DFT results

hexagonal La₅Sn₃ (space group P6₃/mcm)
functional: r2SCAN
vibrational free energy (50 K): 14 meV/atom
vibrational free energy (100 K): 5 meV/atom
vibrational free energy (200 K): -28 meV/atom
vibrational free energy (298 K): -73 meV/atom
vibrational free energy (600 K): -256 meV/atom
vibrational free energy (1000 K): -559 meV/atom

monoclinic SrCa₄P₈ (space group C2/m), C_P center, 4i site at (0.45, 0, 0.34)
functional: r2SCAN with HSE06 band edges
transition level above valence band (+3/+2): 0.10 eV
transition level below conduction band (+3/+2): 1.77 eV
transition level above valence band (+2/+1): 0.15 eV
transition level below conduction band (+2/+1): 1.72 eV
transition level above valence band (+1/0): 0.60 eV
transition level below conduction band (+1/0): 1.27 eV

Ni(111)/rhombohedral Al₂O₃(0001) stack
functional: r2SCAN+rVV10
shortest distance across: 2.58 Å
interface dipole: 0.308 eV

rhombohedral Th₃N₄ (space group R3̄m), electron transport
functional: r2SCAN with spin–orbit coupling
Seebeck coefficient at 600 K (doping 1e+18 per cm³): -719 μV/K
Seebeck coefficient at 600 K (doping 1e+19 per cm³): -520 μV/K
Seebeck coefficient at 600 K (doping 1e+20 per cm³): -323 μV/K
Seebeck coefficient at 600 K (doping 1e+21 per cm³): -138 μV/K

SrAgSCl (space group R-3m)
functional: r2SCAN+rVV10
electron mass (in the ab plane): 0.37 m_e
electron mass (along c): 0.71 m_e

Ba6Sb3P (space group P21/c)
functional: r2SCAN with spin–orbit coupling
valence spin splitting: 0.00 meV
valence spin splitting coefficient α: 0.00 eV Å
conduction spin splitting: 0.00 meV
conduction spin splitting coefficient α: 0.00 eV Å

In3Ga5N8 (space group Pm)
functional: DD-PBE0
calculated widest gap near the Fermi level: 1.593 eV
calculated gap between filled and empty levels: 1.593 eV

tetragonal Sr₂FeScAsO₃ (space group P4/nmm)
functional: r2SCAN
elastic constant (C11): 170 GPa
elastic constant (C12): 76.9 GPa
elastic constant (C13): 53.7 GPa
elastic constant (C33): 124 GPa
elastic constant (C44): 54.3 GPa
elastic constant (C66): 72.8 GPa

monoclinic ScV(PO₄)₂ (space group C2/m), 600 K
functional: r2SCAN+U
median free path (heat carriers): 16 nm
median speed (heat carriers): 3.9 km/s
median lifetime (heat carriers): 3.5 ps

D022 NbPd3 (space group I4/mmm)
functional: r2SCAN
energy of formation: -0.4 eV per atom

monoclinic Sc₃SiSe₂ (space group C2/c)
functional: r2SCAN
percent change of axes for 1 percent of volume (a): 0.34
percent change of axes for 1 percent of volume (b): 0.32
percent change of axes for 1 percent of volume (c): 0.35

Au2In3Ga (space group P-4m2)
functional: r2SCAN
volume: 23 Å³ per atom

trigonal Cs₂IrF₆ (space group P3̄m1)
functional: HSE06
sizes of the largest moments within atomic spheres (Ir): 0.55 μB

orthorhombic CdAs₂ (space group Pna2₁)
functional: PBEsol
remark: doubtful
hole mass (harmonic mean over directions): 0.392 m_e
experiment: CdAs2 (I4122): hole mass 0.094 m_e (along c, cyclotron resonance)

orthorhombic BaTi₂O₅(001) surface (space group Pnma), O-terminated, with Ba beneath, from the bulk band edges
functional: r2SCAN
surface electron affinity: 3.2 eV

tetragonal La₂Rh₂Ag (space group P4/mbm)
functional: r2SCAN
states at the Fermi level per eV per atom of its element (La 5d): 0.66
states at the Fermi level per eV per atom of its element (La 4f): 0.066
states at the Fermi level per eV per atom of its element (Rh 4d): 0.38
states at the Fermi level per eV per atom of its element (Ag 4d): 0.067